Computed values

Compound  Symmetry  System  measured  Theory  Remark  Result
magnesium telluride  #63  -  MgTe (P63mc): formation enthalpy -208 kJ/mol (powder, tabulated experimental enthalpy); MgTe (phase not stated): cohesive energy 571 kJ/mol (heats of formation), density 3.86 g/cm³  r²SCAN+rVV10  -  convex hull distance ΔE_hull 133 meV/atom; cohesive energy Ec 3.06 eV per atom; volumetric mass density 3.43 g cm⁻³; energy of formation including the spin-orbit interaction -0.887 eV per atom
Pt₃Co₈(113)  #12  Pt3Co8-terminated, with Pt3Co8 beneath  -  r2SCAN  -  isotropic part of the surface stress tensor (positive for tension) 2.6 N/m
GaPtMnV  #216  -  -  r2SCAN  -  optical reflectivity R at 450 nm 47 %; optical reflectivity R at 550 nm 51 %; optical reflectivity R at 633 nm 49 %; optical reflectivity R at 650 nm 48 %
indium orthoniobate  #65  -  -  r2SCAN  -  electron effective mass along c 0.58 m₀; effective electron mass in the a direction 0.78 m₀; electron effective mass along b 1.4 m₀
BaP₂HfO₆  #148  -  -  MACE-MPA-0+D3(BJ) (machine-learned potential)  doubtful: it relaxed to a cell whose proportions differ from the given one's by over 8%  V/N 15 A^3/atom
BaSr3Zn  Pm-3m  -  -  r2SCAN  -  real part of the relative permittivity at 633 nm -5.6; Im(ε) at 633 nm 6.5
Ba2Cu2PtO6  R-3m  -  -  HSE06  -  calculated Eg^dir 2.19 eV; calculated band gap including spin-orbit coupling 2.10 eV
B1 yttrium(III) nitride  -  -  formation enthalpy -71 kcal/mol (298 K)  r2SCAN  -  formation energy from the elements -2.0 eV per atom
Ni₃B₇O₁₃I  #219  -  static permittivity 14 (boracite, along a, 260 K)  r²SCAN+U and HSE06  -  static dielectric constant κ 24
RuLa₃N₅  #62  -  -  r²SCAN+rVV10  -  volumetric mass density 6.79 g cm⁻³; cohesive energy Ec 5.86 eV per atom
CuAuCa₂P₂  #187  -  -  v2-sregTM  -  calculated E_gap 0.0 eV
PtZnF₆  #148  neutral fluorine vacancy defect (Vac_F), F-rich  -  r2SCAN  -  formation enthalpy 3.5 eV
largely disordered Ir₃Lu/Al₂O₃, interfacial oxygen 7 nm⁻²  -  -  -  r2SCAN  a learned potential made the glass; this method failed its lab check  gate electrode EWF 5.172 eV
SrGeTeO₆  #149  tellurium interstitial (Teᵢ)  -  r²SCAN with HSE06 band edges  further charges may be stable  (+/0) charge transition level above the VBM 3.73 eV; donor ionization energy (+/0) 1.40 eV
fcc argon  -  -  -  r²SCAN+rVV10  -  mean Bader effective charge QB of Ar 0.00 e
margarosanite (PbCa₂Si₃O₉)  -  -  -  r2SCAN  -  formation energy from the elements -3.0 eV per atom